First-principles data

crystal, symmetry, functional, result, measured
RbBiO2, C2/c, DFT-r2SCAN, optical dielectric constant 3.71; ε_0 − ε_∞ 7.86; refractive index n 1.93; double refraction 0.316; sub-gap reflectivity R 0.100; electronic polarizability volume 9.69 Å³ per formula unit, -
MgCr5S8, No. 119, r2SCAN+U and HSE06, optical dielectric constant 7.64; ε_0 − ε_∞ 3.06; refractive index n 2.76; double refraction 0.026; sub-gap reflectivity R 0.220; electronic polarizability volume 42.9 Å³ per formula unit, -
CsCa(CO3)F, No. 189, DFT-r2SCAN, optical dielectric constant 2.50; ε_0 − ε_∞ 4.07; refractive index n 1.58; double refraction 0.104; sub-gap reflectivity R 0.050; electronic polarizability volume 8.98 Å³ per formula unit, -
Ba2AgSbO6, No. 87, DFT-r2SCAN, optical dielectric constant 7.41; ε_0 − ε_∞ 12.0; refractive index n 2.72; double refraction 0.637; sub-gap reflectivity R 0.214; electronic polarizability volume 23.7 Å³ per formula unit, -
manganese thiocyanate, No. 12, r2SCAN+rVV10 and HSE06, optical dielectric constant 3.71; ε_0 − ε_∞ 3.99; refractive index n 1.93; double refraction 0.571; sub-gap reflectivity R 0.100; electronic polarizability volume 13.8 Å³ per formula unit, -
Ba3Co(CN)3, No. 176, DFT-HSE06, optical dielectric constant 6.07; refractive index n 2.46; double refraction 0.186; sub-gap reflectivity R 0.178; electronic polarizability volume 30.8 Å³ per formula unit, -
PbCrO4, P21/c, DFT-HSE06, optical dielectric constant 4.55; refractive index n 2.13; double refraction 0.213; sub-gap reflectivity R 0.131; electronic polarizability volume 11.4 Å³ per formula unit, "refractive index 2.36 (crocoite, at 589 nm, single value), size of the birefringence 0.35 (crocoite, single crystal, at 589 nm)"
AgCoS2, R-3m, DFT-r2SCAN, optical dielectric constant 12.7; ε_0 − ε_∞ 0.34; refractive index n 3.56; double refraction 0.193; sub-gap reflectivity R 0.315; electronic polarizability volume 13.0 Å³ per formula unit, -
Rb2Na4Co2O5, No. 136, DFT-HSE06, optical dielectric constant 3.10; refractive index n 1.76; double refraction 0.016; sub-gap reflectivity R 0.076; electronic polarizability volume 20.7 Å³ per formula unit, -
Ga4As3P, P-43m, DFT-HSE06, optical dielectric constant 10.3; refractive index n 3.21; double refraction 0.000; sub-gap reflectivity R 0.275; electronic polarizability volume 31.9 Å³ per formula unit, "GaAs0.75P0.25 (alloy): refractive index 3.21 (polycrystal, at 2070 nm, 87 K, Se- or Te-doped, n~1e18 cm-3); GaP0.25As0.75 (alloy, F-43m): electronic permittivity 10.291 (single crystal, 300 K, infrared optical measurement)"
thallium gallium selenide, No. 140, DFT-HSE06, optical dielectric constant 8.21; refractive index n 2.87; double refraction 0.172; sub-gap reflectivity R 0.233; electronic polarizability volume 17.4 Å³ per formula unit, "TlGaSe2 (C2/c): electronic permittivity 7.84 (in the basal plane, 300 K, Wemple-DiDomenico fit to the visible and near-infrared index), refractive index 2.9 (single crystal, at 633 nm, light polarisation listed as parallel, [001] acoustic wave)"
Ba2BiAlS5, Cmc21, DFT-HSE06, optical dielectric constant 5.65; refractive index n 2.38; double refraction 0.219; sub-gap reflectivity R 0.166; electronic polarizability volume 34.6 Å³ per formula unit, -
Sr2CuO2F, No. 166, DFT-r2SCAN, optical dielectric constant 3.39; ε_0 − ε_∞ 6.07; refractive index n 1.84; double refraction 0.153; sub-gap reflectivity R 0.088; electronic polarizability volume 11.6 Å³ per formula unit, -
Bi2TeO6, No. 14, DFT-r2SCAN, optical dielectric constant 4.17; ε_0 − ε_∞ 9.97; refractive index n 2.04; double refraction 0.115; sub-gap reflectivity R 0.117; electronic polarizability volume 17.9 Å³ per formula unit, -
caesium triborate, No. 19, DFT-HSE06, optical dielectric constant 2.39; refractive index n 1.55; double refraction 0.044; sub-gap reflectivity R 0.046; electronic polarizability volume 9.31 Å³ per formula unit, "size of the birefringence 0.0608 (single crystal, at 532 nm)"
Sr3SiO, Imma, r2SCAN and r2SCAN+rVV10, optical dielectric constant 12.3; ε_0 − ε_∞ 17.0; refractive index n 3.51; double refraction 0.089; sub-gap reflectivity R 0.309; electronic polarizability volume 23.8 Å³ per formula unit, -
Ba2AlNbO6, Fm-3m, DFT-r2SCAN, optical dielectric constant 4.53; ε_0 − ε_∞ 23.5; refractive index n 2.13; double refraction 0.000; sub-gap reflectivity R 0.130; electronic polarizability volume 16.4 Å³ per formula unit, -
Ba2US6, P42/nmc, r2SCAN+rVV10 and HSE06, optical dielectric constant 7.62; ε_0 − ε_∞ 8.87; refractive index n 2.76; double refraction 0.702; sub-gap reflectivity R 0.219; electronic polarizability volume 38.3 Å³ per formula unit, -
InRhO3 perovskite, -, DFT-HSE06, optical dielectric constant 6.44; refractive index n 2.54; double refraction 0.032; sub-gap reflectivity R 0.189; electronic polarizability volume 8.49 Å³ per formula unit, -
CaBi2PtO6, R3, DFT-HSE06, optical dielectric constant 5.66; refractive index n 2.38; double refraction 0.045; sub-gap reflectivity R 0.167; electronic polarizability volume 20.6 Å³ per formula unit, -
Y2WO6, P212121, DFT-r2SCAN, optical dielectric constant 4.28; ε_0 − ε_∞ 19.3; refractive index n 2.07; double refraction 0.002; sub-gap reflectivity R 0.121; electronic polarizability volume 14.6 Å³ per formula unit, -
Li2CdSiS4, Pmn21, DFT-r2SCAN, optical dielectric constant 4.35; ε_0 − ε_∞ 2.96; refractive index n 2.08; double refraction 0.133; sub-gap reflectivity R 0.124; electronic polarizability volume 20.8 Å³ per formula unit, -
SrMg2Al2N4, Cm, DFT-r2SCAN, optical dielectric constant 4.82; ε_0 − ε_∞ 9.02; refractive index n 2.20; double refraction 0.065; sub-gap reflectivity R 0.140; electronic polarizability volume 14.8 Å³ per formula unit, -
olivine MgNiSiO4, -, DFT-HSE06, optical dielectric constant 3.07; refractive index n 1.75; double refraction 0.102; sub-gap reflectivity R 0.075; electronic polarizability volume 7.00 Å³ per formula unit, -